- Y₁₂ScIn₃ (#123): r2SCAN meta-GGA ρλ along the worst axis 61.0 ×10⁻¹⁶ Ω m², spin polarization of the current 29 %
- MgHgZn₂S₄ (#121): r2SCAN with spin–orbit coupling magnitude of the valence-band spin splitting 0.00 meV, CB spin splitting 0.00 meV
- Sr₆Sb₂AsP (#14): r2SCAN+rVV10 elastic modulus c11 50.5 GPa, elastic modulus c12 28.4 GPa, elastic modulus c13 21.5 GPa, elastic modulus c22 67.4 GPa, elastic modulus c23 22.6 GPa, elastic modulus c33 53.0 GPa
- Nb2NiPtGe2 (Pmc21), 1 + 1 superlattice: PET-OMat-S (machine-learned potential) bulk elastic modulus 193 GPa
- a-AsTeSe (atomic ratio As:Te:Se = 23:11:66): r2SCAN with HSE06's shift (remark: a learned potential made the glass) RI at 1550 nm 2.944
- UB2O6 (C2/c): r2SCAN+rVV10 monolayer EA 5.34 eV, overall nucleus-to-nucleus thickness of the 2D sheet 3.52 angstrom, strain ε of the layer when freed from the bulk 0.9 %, center-to-center distance between adjacent layers in the bulk 4.29 angstrom, shortest interlayer contact 2.61 angstrom
- Ca2NbO3N (Cmc21): r2SCAN meta-GGA (remark: signs depend on the cell's orientation) electro-optical coefficient r33 15.6 pm/V, electro-optical coefficient r13 4.00 pm/V, electro-optical coefficient r23 2.25 pm/V, electro-optical coefficient r51 2.10 pm/V, electro-optical coefficient r42 0.93 pm/V
- indium antimonide (110)/Th₃Sb₄(110) junction: r2SCAN+rVV10 interface separation energy 1.06 J m⁻², shortest nearest-neighbor distance across the interface 2.79 angstrom, interfacial dipole energy 0.03 eV
- HfSnO₄ (#65), under 3 GPa: DFT (PBEsol) minimum optical phonon frequency ω_min at the Γ point (imaginary modes negative) 108.5 cm^-1, lattice thermal conductivity (κxx + κyy + κzz)/3 at 300 K 31.41 W/(m·K), mean κ_lat of the monoisotopic crystal at T = 300 K 31.99 W/(m·K)
- Sc₅IrAu₄ (#123): r2SCAN meta-GGA wavelength of the dip in reflectivity 480 nm, reflectance at the local minimum of the reflection spectrum 25 %
- TaO2 (Pbca): GW (G₀W₀@HSE06) theoretical Eg 0.69 eV [experimental value: TaO2 (P42/mnm): band gap = 0.3 eV (film, spectroscopic ellipsometry)]
- Ca₂Sn₃Bi₃ (#189): r2SCAN+rVV10 volume-normalised absorption cross-section of a small spherical particle in water over 400–700 nm 7.9 μm²/μm³, volume-normalised absorption cross-section of a small spherical particle in water over 700–1350 nm 3.0 μm²/μm³
- Ca₂Pt₃ZnSi₄ (#115): r2SCAN meta-GGA bare intraband plasma frequency ħω_p 5.28 eV, smallest principal value of unscreened ħω_p 3.99 eV, lowest volume plasmon energy Ep 17.03 eV, plasmonic quality factor −ε1/ε2 at 633 nm 0.72, αs (opaque sample) 36 %, visible light transmission (VLT) through a 10 nm film 40 %
- In₅GaSe₃S₃ (#156), (0001) in-plane biaxial strain of +2.25%, no out-of-plane cell relaxation: DFT-LDA (remark: doubtful: the gap is so narrow that the bands may be crossed or inverted) theoretical Eg 0.06 eV
- RhPaTe₂ (#11): r2SCAN+rVV10 formation energy -0.88 eV per atom
- NiAs-type chromium monotelluride: r2SCAN meta-GGA shear modulus 20 GPa, Young's modulus 55 GPa
- Mg₅Ag (#8): r2SCAN meta-GGA volume-normalised absorption cross-section of a small spherical particle in water over 400–700 nm 5.5 μm²/μm³, volume-normalised absorption cross-section of a small spherical particle in water over 700–1350 nm 1.6 μm²/μm³
- UPCl₁₀ (#2): r2SCAN+rVV10 dNN(P–Cl) 1.94 angstrom, dNN(U–Cl) 2.51 angstrom
- BaSrGa₂Si₂ (#164): r2SCAN meta-GGA ħω_ph at 50% of cumulative ρ(77 K) 4.6 meV
- Ba₃ScGa₂O₈ (#12): r2SCAN meta-GGA mh* (∥ b) 1.1 m0, hole effective mass along the a axis 2.6 m0, mh* (⊥ ab plane) 36 m0
- pyrochlore In₂Ir₂O₇: r2SCAN meta-GGA real part of the dielectric function at 633 nm 5.6, imaginary part of the dielectric function at 633 nm 0.09
- Fe₈P (#194): r2SCAN meta-GGA mass per unit volume 7.54 g/cm³, E_compound − E_competing phases 48 meV atom⁻¹, crystal binding energy relative to isolated atoms 4.59 eV per atom, DOS at EF 0.54 per eV per atom
- La2Pd3PtAl2 (P3m1): r2SCAN meta-GGA interband contribution to ε2 at 3 eV 11, interband contribution to ε2 at 5 eV 7.0
- MnCo₂AlC (#123): r2SCAN meta-GGA dNN(Co–C) 1.88 angstrom, dNN(Mn–C) 1.88 angstrom, dNN(Mn–Al) 2.66 angstrom